{"compound": "tetragonal Li2BeF4 (lithium tetrafluoroberyllate)", "space_group": "I-42m, #121", "method": "r2SCANh", "computed lowest direct bandgap [eV]": 10.10, "ρ_calc [g/cm^3]": 2.35, "decomposition energy (negative if stable) [meV per atom]": 65}
{"compound": "MAX-phase Ti2CGa", "method": "PET-OMat-S (machine-learned potential)", "volume per atom [Å³ per atom]": 13.8}
{"compound": "orthorhombic CsMg3HgBi3", "space_group": "Pmm2, #25", "method": "r2SCAN+rVV10", "volume per atom [Å³ per atom]": 32.9}
{"compound": "Hf3ZrO8", "space_group": "Pmm2", "system": "neutral O vacancy (site 3 of 6), 24-atom cell, from the pure elements", "method": "r²SCAN", "E_form [eV]": 6.41}
{"compound": "triclinic KNb2Cl11", "space_group": "P-1, #2", "method": "r2SCAN+rVV10", "net magnetization [μB per atom]": 0.00}
{"compound": "monoclinic KNaCu2O4", "space_group": "P2/m, #10", "method": "r2SCAN+rVV10", "ρ_calc [g/cm^3]": 4.22, "decomposition energy (negative if stable) [meV per atom]": 31, "E_coh [eV atom⁻¹]": 3.87}
{"compound": "NaTiSi2O6 pyroxene", "space_group": "C2/c, #15", "method": "GGA-PBE", "ρ_calc [g/cm^3]": 3.31, "decomposition energy (negative if stable) [meV per atom]": 17, "E_coh [eV atom⁻¹]": 6.10}
{"compound": "tetragonal MgZnO2", "space_group": "P4/mmm, #123", "system": "temperature: 300, carriers: holes, doping: 19", "method": "r²SCAN", "valence-band deformation potential [eV]": 1.7, "clamped-ion permittivity ε∞ used for AMSET transport calculations": 3.9, "DC dielectric constant specified in the AMSET settings": 15.5, "polar phonon effective energy ħω_eff [meV]": 73, "P-wave modulus M as provided to AMSET [GPa]": 317}
{"compound": "RaTiO3", "space_group": "C2221", "method": "r²SCAN", "computed lowest direct bandgap [eV]": 2.73}
{"compound": "trigonal ScAl3N4", "space_group": "P3m1, #156", "method": "GGA-PBEsol", "lowest zone-center optical phonon frequency (negative if imaginary) [cm-1]": 119.4, "average κL at room temperature [W m⁻¹ K⁻¹]": 91.56, "in-plane (⊥ c) lattice thermal conductivity at room temperature [W m⁻¹ K⁻¹]": 115.5, "lattice thermal conductivity parallel to c (300 K) [W m⁻¹ K⁻¹]": 43.63, "mean κ_lat of the monoisotopic crystal at room temperature [W m⁻¹ K⁻¹]": 91.63}
{"compound": "orthorhombic NaLiBr2", "space_group": "Pmc21, #26", "method": "r²SCAN", "static εr": 4.3}
{"compound": "cubic gallium antimonide", "system": "+1.5% biaxial strain in the (110) plane", "method": "GGA-PBEsol", "compression modulus [GPa]": 47, "experiment": "unstrained GaSb (zincblende, F-43m): bulk modulus = 56.35 GPa (single crystal, 300 K)"}
{"compound": "tetragonal Ba2RuH5", "space_group": "I4mm, #107", "method": "r²SCAN", "site magnetic moment (max.) [μ_B]": 0.11, "magnetisation μ0M [T]": 0.07, "magnitude of the spin polarisation of the Fermi-level density of states [%]": 14, "energy of the lowest non-ferromagnetic order relative to the ferromagnetic state [meV per magnetic atom]": 50.2}
{"compound": "AuGa4", "space_group": "Im-3m", "method": "r²SCAN", "energy width of the hyperbolic regime [eV]": 0.00, "chroma": 1, "L*": 93, "redness (a*)": -1, "yellowness (b*)": 0.00, "smallest principal plasma frequency ħω_p [eV]": 8.47}
{"compound": "SrTm2UO7", "space_group": "Cmcm", "system": "temperature: 300", "method": "Boltzmann equation in r2SCAN", "average κL (r2SCAN, 300 K) [W m⁻¹ K⁻¹]": 2.52, "smallest eigenvalue of the κL tensor at room temperature (r2SCAN-BTE) [W m⁻¹ K⁻¹]": 2.33, "highest-to-lowest directional ratio of lattice thermal conductivity κl at room temperature obtained by solving the BTE with r2SCAN force constants": 1.15, "mean fractional phonon linewidth ⟨Γ/ω⟩ at room temperature from r²SCAN [%]": 4.1, "relative coherence contribution to the lattice thermal conductivity at room temperature (BTE, r2SCAN) [%]": 19}
{"compound": "monoclinic CoRhPd2Sn4", "space_group": "Pm, #6", "method": "r²SCAN", "volume per atom [Å³ per atom]": 18.7}
{"compound": "Mg2Mn3CrO8", "space_group": "C2/m", "method": "r²SCAN", "ΔHf [eV atom⁻¹]": -2.40}
{"compound": "tetragonal CuBS2", "space_group": "I-42d, #122", "system": "(110) facet", "method": "r2SCAN+rVV10", "valence band maximum below the vacuum level [eV]": 5.57}
{"compound": "CdInAlS4", "system": "ultrathin sheet, two layers, turned 180°, S over a deeper S", "method": "LDA", "remark": "doubtful", "conduction band minimum below the vacuum level [eV]": 4.43}
{"compound": "γ-TiAl", "space_group": "P4/mmm", "method": "GGA-PBE", "N(E) within ~0.4 eV of EF [states/eV per atom]": 0.886}
{"compound": "ZnCr2O4", "space_group": "Fd-3m", "system": "double counting: following, kelvin: 600", "method": "PBEsol+DMFT at 600 K", "magnetic-ion contribution to the states at the poorer edge of the DMFT gap (0 if there is no gap or a wide band sets it) [%]": 79, "mean long-time local moment on chromium in dynamical mean-field theory [μ_B]": 2.9}
{"compound": "rhombohedral AgVO3 (silver metavanadate)", "space_group": "R3c, #161", "method": "r²SCAN", "ΔHf [eV atom⁻¹]": -1.76}
{"compound": "rhombohedral CuNiF6", "space_group": "R-3, #148", "system": "double counting: following, kelvin: 600", "method": "PBEsol+DMFT at 600 K", "magnetic-ion contribution to the states at the poorer edge of the DMFT gap (0 if there is no gap or a wide band sets it) [%]": 33}
{"compound": "Ag5AsS4Cl2", "space_group": "Amm2", "method": "r2SCAN+rVV10", "computed VBM–CBM gap [eV]": 1.30}
{"compound": "tetragonal PmRhIn5", "space_group": "P4/mmm, #123", "method": "r²SCAN", "ρ_calc [g/cm^3]": 8.36, "decomposition energy (negative if stable) [meV per atom]": -29, "Fermi-level density of states [per eV per atom]": 0.30}
{"compound": "beta-lithium aluminide", "system": "at 15 GPa", "method": "GGA-PBEsol", "mean carrier speed at the Fermi energy [10⁵ m/s]": 5.125, "direction-averaged Drude plasma frequency [eV]": 2.930, "direction-averaged ρλ [10⁻¹⁶ Ω m²]": 31.06}
{"compound": "orthorhombic Li2SiS3", "space_group": "Cmc21, #36", "method": "r²SCAN", "mh* along the heaviest direction [m0]": 2.98, "energy separation between the highest and second-highest valence bands at the VBM k-point [eV]": 0.02, "smallest vertical gap to the next band up among states near the conduction band edge [eV]": 0.25, "closest approach in energy of the top valence band to the next lower band around the VBM [eV]": 0.00}
{"compound": "dolomite CaMgC2O6", "method": "PET-OMAD-S (machine-learned potential)", "elastic tensor component C44 [GPa]": 39.28, "Poisson's ratio (Voigt–Reuss–Hill average)": 0.293, "longitudinal sound velocity vl (polycrystalline) [km/s]": 7.271, "polycrystalline transverse sound velocity [km/s]": 3.931, "elastic Debye temperature θD [K]": 594.1, "experiment": "C44 = 39.1 GPa (Brillouin scattering), Poisson's ratio = 0.292 (trigonal, 298 K, Hill average from measured single-crystal stiffnesses, ultrasonic pulse), longitudinal speed of sound = 7.05 km/s (dolomite, isotropic polycrystal average), transverse speed of sound = 3.96 km/s (dolomite, isotropic polycrystalline average), Debye temperature = 602.5 K (single crystal, 298 K, from elastic constants, Hill average from single-crystal elastic constants, ultrasonic pulse)"}
{"compound": "monoclinic Tl3CrBrCl4", "space_group": "C2/c, #15", "method": "r2SCAN+U+rVV10", "ρ_calc [g/cm^3]": 5.96, "decomposition energy (negative if stable) [meV per atom]": 48}
{"compound": "orthorhombic Li3MgAlTe2Se2", "space_group": "Pnma, #62", "system": "arsenic-for-selenium substitution (AsSe)", "method": "the study of a defect (r2SCAN+rVV10, against HSE06's band edges, with one trapped carrier's self-interaction removed)", "E_f(defect) at EF = (EV + EC)/2 for the most favorable chemical potentials [eV]": 0.58}
{"compound": "orthorhombic BaRuO3 (barium ruthenate)", "space_group": "Cmcm, #63", "method": "r2SCAN+rVV10", "ρ_calc [g/cm^3]": 7.19, "decomposition energy (negative if stable) [meV per atom]": 119, "E_coh [eV atom⁻¹]": 5.49}
{"compound": "cubic Pd (palladium)", "space_group": "Fm-3m, #225", "method": "GGA-PBE", "N(E) within ~0.2 eV of EF [states/eV per atom]": 2.248, "mean carrier speed at the Fermi energy [10⁵ m/s]": 2.745, "direction-averaged Drude plasma frequency [eV]": 7.035, "direction-averaged ρλ [10⁻¹⁶ Ω m²]": 4.324, "experiment": "plasma energy = 6.5 eV (crystalline, Drude fit)"}